C15 HfV2 (Fd-3m): calculated and measured properties

Volume. In the lab it is 16.87 Å³/atom (diffraction). Calculations give 17.44 Å³/atom with PBE0, 15.12 Å³/atom with LDA, 15.83 Å³/atom with WC, 16.77 Å³/atom with BLYP, 17.73 Å³/atom with r2SCAN0, 16.65 Å³/atom with revPBE, 16.31 Å³/atom with r2SCAN+D3, 16.38 Å³/atom with BEEF-vdW, 16.15 Å³/atom with MACE-MPA-0 (a learned potential that was trained on PBE), at its own relaxed structure and not DFT's, 16.33 Å³/atom with PBE, 15.67 Å³/atom with PBEsol, 16.06 Å³/atom with optB88-vdW, 16.66 Å³/atom with r2SCAN+D4 and 16.02 Å³/atom with HSE06.

Debye temperature. Measurements give 187 K (Laves phase, calorimetric). Calculations give 254 K with r2SCAN, 67.8 K with AM05, 77.1 K with PBEsol, 114 K with revPBE+D3, 351 K with HSE06+D3, 131 K with LDA, 230 K with SCAN, 312 K with LAK, 91.4 K with PBE+D3, 330 K with r2SCANh, 372 K with r2SCAN0, 75 K with rev-vdW-DF2, 81.3 K with vdW-DF-cx and 359 K with PBE0.

C11. In the lab it is 128 GPa (Laves C15, 200 K). Calculations give 161 GPa with vdW-DF3-opt2, 224 GPa with PBE0, 156 GPa with optB88-vdW, 225 GPa with r2SCAN0, 187 GPa with LDA, 159 GPa with optB86b-vdW, 163 GPa with PBE+D3, 152 GPa with r2SCAN, 163 GPa with PBEsol, 214 GPa with HSEsol, 160 GPa with AM05, 163 GPa with vdW-DF-cx, 158 GPa with rev-vdW-DF2 and 170 GPa with revPBE+D3.

C12. In the lab it is 102 GPa (Laves C15, 200 K). Calculations give 150 GPa with vdW-DF3-opt2, 149 GPa with rev-vdW-DF2, 52.5 GPa with PBE0, 81.6 GPa with r2SCAN, 66.9 GPa with r2SCANh, 151 GPa with PBE+D3, 152 GPa with PBEsol, 152 GPa with revPBE+D3, 150 GPa with optB86b-vdW, 76.1 GPa with HSE06+D3, 61.8 GPa with LAK, 152 GPa with AM05, 152 GPa with vdW-DF-cx and 159 GPa with LDA.

C44. Measurements give 17 GPa (Laves C15, 200 K). Calculations give 74 GPa with r2SCAN0, 29.1 GPa with r2SCAN, 2 GPa with optB86b-vdW, 57.5 GPa with HSE06+D3, 48.4 GPa with LAK, 52.5 GPa with HSEsol, 5.9 GPa with revPBE+D3, 2.2 GPa with optB88-vdW, 7.2 GPa with LDA, 50.1 GPa with r2SCANh, 2.3 GPa with PBEsol, 2.2 GPa with rev-vdW-DF2, 1.7 GPa with AM05 and 62.3 GPa with PBE0.

Band gap. Measurements give 0 eV (C15 Laves (MgCu2 type), a metal, no gap). Calculations give 0.00 eV with PBEsol, 0.00 eV with LDA, 0.00 eV with optB88-vdW, 0.00 eV with r2SCAN, 0.00 eV with HSE06, 0.00 eV with r2SCAN+SOC, 0.00 eV with WC+SOC, 0.00 eV with SCAN, 0.00 eV with PBE, 0.00 eV with TPSS, 0.00 eV with r2SCAN+rVV10, 0.00 eV with RPBE, 0.00 eV with LDA+SOC and 0.00 eV with PBEsol+DMFT.